| Element | Electron affinity (eV) |
|---|---|
| argon (Ar) | unbound |
| niobium (Nb) | 0.92 |